With DFT (r2SCAN), we obtain for SnAl2Y2Si (space group No. 38) a formation enthalpy of -0.59 eV per atom. With r2SCAN+U, we obtain for IrMnBa2O6 (space group No. 225) (at 300 K) a κ_lat of 3.1 W/mK, a monoisotopic lattice thermal conductivity of 3.1 W/mK, a lattice contribution to the thermal conductivity with 100 nm grains of 2.6 W/mK, a lattice thermal diffusivity (D_lat) of 1.2 mm²/s, a C_V of 2.57 MJ/(m³ K) and a heat-capacity-weighted anharmonic linewidth-to-frequency ratio in percent of 4.3. With DFT (r2SCAN), we obtain for Hf2Sn (space group I4/mmm) (on the lattice of Ti2Sn) an average nearest-neighbor distance of 2.871 angstrom and a mean Hf-site bond distance (CN = 14) of 3.073 angstrom. With r2SCAN+rVV10, we obtain for TiTl2I4Cl2 (space group No. 12) a zz component of the I electric-field-gradient tensor in its principal axis system of 24.8 ×10²¹ V/m², an EFG asymmetry parameter η at the I site of 0.33, an I NQCC (absolute value) of 413 MHz, a highest zero-field quadrupole resonance frequency of the I nuclei of 121 MHz, a zz component of the Cl electric-field-gradient tensor in its principal axis system of 4.99 ×10²¹ V/m² and an EFG asymmetry parameter η at the Cl site of 0.22. Calculations on InNaSeTe (space group No. 24) with DFT (r2SCAN) yield a B_0 of 23 GPa. With DFT (r2SCAN), we obtain for Sn3Eu5S12 (space group No. 26) a volume of 23.1 Å3/atom. In experiments on Sn3Eu5S12 (Pmc21), the volume is 22.83 Å³/atom (diffraction). With hybrid DFT (HSE06), we obtain for Sn2PdRuMg2Li2 (space group No. 115) a computed energy gap of 0.00 eV. Calculations on PuCsGeTe3 (space group No. 11) with r2SCAN+rVV10 yield a volume of 39.5 Å3/atom. With HSEsol, we obtain for a (10-10) slab of Mn3Cr2V4 (space group No. 164) (13.9 Å film) (remark: doubtful: it includes the strain energy of another functional's geometry) a specific surface energy of 3.95 J/m². With r2SCAN+U+rVV10, we obtain for FeCsI4 (space group No. 14) an occupation n_5p per Cs atom of 6.0, an occupied Cs 5p band centre relative to the VBM of -7.49 eV, an occupation n_3d per Fe atom of 6.1, an occupied Fe 3d band centre relative to the VBM of -5.43 eV, an occupation n_5p per I atom of 5.5 and an occupied I 5p band centre relative to the VBM of -1.42 eV. With hybrid DFT (HSE06), we obtain for TmSm3Cs4Se8 (space group No. 166) (remark: 4f levels left out) a computed energy gap of 2.54 eV. Calculations on a (310) slab of A-site-ordered perovskite Mn4Cu3CaO12 (top layer 2 Cu (out of Cu2Mn2), then 3 O, from the bulk band edges) with DFT (r2SCAN) yield a surface electron affinity χ of 4.51 eV. With DFT (r2SCAN), we obtain for ThInNS2 (space group No. 129) a Th–N nearest-neighbor distance of 2.33 angstrom and an In–S nearest-neighbor distance of 2.38 angstrom. Calculations on Te6O11Cl2 (space group No. 63) with hybrid DFT (HSE06) yield a computed energy gap of 4.14 eV. With PET-OMAD-S (machine-learned potential), we obtain for Ga2GeTe4 (space group No. 119) a formation enthalpy of -0.08 eV per atom. Calculations on NpKH2F8 (space group No. 2) with r2SCAN+rVV10 yield a ΔE_hull of 29 meV atom⁻¹, a cohesive energy of 4.37 eV per atom, a theoretical density of 4.28 g cm⁻³ and a ΔH_f (incl. SOC) of -2.914 eV per atom. With r2SCAN+U+rVV10, we obtain for CrBiI6 (space group No. 5) a formation enthalpy of -0.52 eV per atom. With DFT (r2SCAN), we obtain for IrO2 (space group Pa-3) an ε″ (interband, 0.5 eV) of 22, an ε″ (interband, 0.75 eV) of 22, an ε″ (interband, 1 eV) of 17, an ε″ (interband, 1.25 eV) of 15, an ε″ (interband, 1.5 eV) of 9.9 and an ε″ (interband, 2 eV) of 4.8. With DFT (r2SCAN), we obtain for Ga3NbHf4 (space group No. 140) an absolute value of the spin moment μ_S at the Hf site (SOC included) of 0.20 Bohr magnetons and a net spin moment with SOC of 1.30 μB per formula unit. Calculations on cubic ZnTe with r2SCAN0 yield an aggregate shear modulus of 26.0 GPa, a polycrystalline elastic modulus E of 66.9 GPa, a ν (polycrystalline) of 0.284, a c11 of 74.3 GPa, a c12 of 40.3 GPa and a c13 of 40.3 GPa. Measurements on ZnTe (F-43m) find a shear modulus of 23.5 GPa, a Young's modulus of 60 GPa (polycrystal, 298 K), a Poisson's ratio of 0.3 (isotropic average of measured elastic constants), a C11 of 71.1 GPa (298 K) and a C12 of 40.7 GPa (300 K). Calculations on GaInLi2S4 (space group No. 82) with r2SCAN shifted to the HSE06 gap yield a n(E ⊥ c) at 589 nm of 2.24 and a RI at 589 nm (along c) of 2.26. Calculations on Pt12Cr3V (space group No. 123) with DFT (r2SCAN) yield a Pt–Pt nearest-neighbor distance of 2.73 angstrom, a V–Pt nearest-neighbor distance of 2.73 angstrom and a Cr–Pt nearest-neighbor distance of 2.74 angstrom. Calculations on PtNbSi (space group No. 62) with DFT (r2SCAN) yield a formation enthalpy of -0.86 eV per atom. With DFT (r2SCAN), we obtain for Fe3Ti2As2 (space group No. 160) a modulus of rigidity (G) of 114 GPa, a Young's modulus of elasticity of 289 GPa, a Poisson ratio of 0.27, a theoretical density of 7.63 g cm⁻³, a K of 206 GPa and a universal anisotropy of 0.02. With DFT (r2SCAN), we obtain for HfZrO4 (space group I41md) an upper limit of the phonon spectrum of 790 cm-1, a ⟨ω_ph⟩ of 350 cm-1, a Debye temperature from the first moment of the phonon density of states of 672 K, a maximum phonon gap of 46 cm-1, an E_ZPE of 65.2 meV atom⁻¹ and a mass-specific isochoric heat capacity at 298 K of 0.346 kJ/(kg K). Calculations on LiUF4 (space group C2/c) with r2SCAN+U yield a volume of 13.7 Å3/atom. Calculations on melt-quenched amorphous Sn-Zn-Ga-O (cation ratio Sn:Zn:Ga = 52:39:9) with r2SCAN+rVV10 (remark: a learned potential made the glass) yield a density (d) of 6.235 g cm⁻³, a Young's modulus of elasticity of 117.451 GPa, an average cation coordination of 5.197, a mean bond distance of 2.034 angstrom and a formation energy of -1.730 eV per atom. Calculations on ZrMgLa2O (space group No. 123) with DFT (r2SCAN) yield an ε″ (interband, 3 eV) of 9.1 and an ε″ (interband, 5 eV) of 3.3. With DFT (r2SCAN), we obtain for ThCdLi2Te4 (space group No. 10) a lowest optical-branch frequency at the BZ center (negative for an imaginary mode) of 30.65 cm-1, an average high-frequency dielectric constant of 8.361 and an orientationally averaged refractive index in the long-wavelength limit of 2.892. Calculations on p-type transport in TiS3 (space group No. 63) with r2SCAN with spin–orbit coupling (remark: The undoped crystal's own electrons and holes change the coefficient by 10 μV/K or more up to 10¹⁹ per cm³ at 600 K and up to 10¹⁹ at 900 K, and the second set's often at heavier doping and lower temperature too. Those values hang on the gap, and on giving electrons and holes the same relaxation time. r2SCAN usually makes a gap too narrow. HSE06 gives these bands a gap of 1.00 eV) yield a maximum S²σ/τ at 300 K for abs(S) ≥ 100 μV/K of 4.8 ×10¹⁰ W/(m K² s) and a maximum S²σ/τ at 600 K for abs(S) ≥ 100 μV/K of 16 ×10¹⁰ W/(m K² s). Calculations on TiPt7 (space group I4/mmm) with DFT (r2SCAN) yield a modulus of rigidity (G) of 85.2 GPa, a Young's modulus of elasticity of 230 GPa, a Poisson ratio of 0.35, a theoretical density of 19.3 g cm⁻³, a K of 260 GPa and a universal anisotropy of 0.41. With r2SCAN+rVV10 with HSE06 band edges, we obtain for a LaSb(100) [Fm-3m] contact on MnF2(110) [P42/mnm] (remark: this method failed a lab check: a barrier's change between two metals on one substrate) a Schottky barrier Φ_n of 1.86 eV and a Schottky barrier Φ_p of 2.96 eV.